Simulation summary

Calculations on Cu1 O8 W2 Y1 (#13) with DFT-r2SCAN yield a calculated min. direct gap of 1.30 eV and a calculated band-gap energy (incl. SOC) of 1.11 eV. Calculations on Cl6 H1 Ir1 (#12) with r²SCAN+rVV10 yield an absolute value of the spin moment μS at the Ir site (SOC included) of 0.61 μ_B. Calculations on Mo2 Zr5 (#139) with PET-OMAD-S (machine-learned potential) (remark: without LO-TO splitting) yield an ω_max(Γ) of 202 cm⁻¹. With r²SCAN+rVV10 with HSE06 band edges, we obtain for Li on Cd's site in CdZnSe2 (P3m1) (in the growth that favours it most) a midgap formation energy of 0.06 eV. Calculations on Cl1 Eu2 H2 I1 (#99) with DFT-r2SCAN yield an E_above_hull of 15 meV atom⁻¹, a cohesive energy of 3.47 eV/atom, a ρ of 5.86 g/cc and a formation enthalpy with spin-orbit coupling of -1.529 eV/atom. With r²SCAN+U+rVV10, we obtain for Fe1 I6 U1 (#12) an electric field gradient Vzz at Fe of -18.5 ×10²¹ V/m² and a ηQ(Fe) of 0.13. With DFT-r2SCAN, we obtain for Hf5 In2 Ti1 (#139) a real relative permittivity (n² − k²) at 633 nm of 1.6 and an Im(ε) at 633 nm of 23. Calculations on In3 Pd2 Sc3 (#189) with DFT-r2SCAN yield a bare plasma frequency ωpl of 3.86 eV, an RMS Fermi velocity of 4.43 ×10⁵ m/s, a ρ0λ product of 15.9 ×10⁻¹⁶ Ω m², a lowest Drude plasma frequency of 2.94 eV, a largest principal plasma frequency of 5.24 eV and a ρλ product along the best axis of 9.20 ×10⁻¹⁶ Ω m². With DFT-r2SCAN, we obtain for La8Mg2In (C2/m) a ρλ figure of merit along the worst transport axis of 32.7 ×10⁻¹⁶ Ω m². With DFT-PBEsol, we obtain for In replacing Fe in L12 Fe₃Pt (1 in 24) (remark: doubtful) a net spin magnetisation per cell of 61.03 μ_B. Calculations on perovskite YTiO₃ with DFT-r2SCAN yield a calculated band gap of 0.13 eV. Experimentally, it has a band gap of 0.6 eV (single crystal, 4 K, absorption onset). With DFT-r2SCAN, we obtain for Pd2 Rh1 Sc1 (#123) a Pd–Pd nearest-neighbor distance of 2.78 Å and a dNN(Sc–Rh) of 2.78 Å. Calculations on the (110) surface of ZrVO4 (C2/m) (ending in O over O and V) with r²SCAN+U yield an E_surf of 0.91 J m-2. With DFT-HSE06, we obtain for Br3 I3 Rb2 Zr1 (#166) (at 2 GPa) a volume of 35.9 A^3/atom. With r²SCAN+rVV10, we obtain for Bi2 Li2 Na1 Pu1 (#164) a bare plasma frequency ωpl of 0.72 eV, an RMS Fermi velocity of 2.22 ×10⁵ m/s, a ρ0λ product of 417 ×10⁻¹⁶ Ω m², a lowest Drude plasma frequency of 0.36 eV, a largest principal plasma frequency of 0.85 eV and a ρλ product along the best axis of 309 ×10⁻¹⁶ Ω m². With PBEsol+DMFT at 600 K with a fixed double counting, we obtain for Fe2 Nb1 Ru2 Sn2 Ti1 (#115) (double counting: fixed, bands: pbesol, kelvin: 600) a spectral weight on magnetic ions normalised to the total at the poorer edge of the DMFT energy gap, assigned 0 if there is no gap or a broad band sets it of 0.00 %.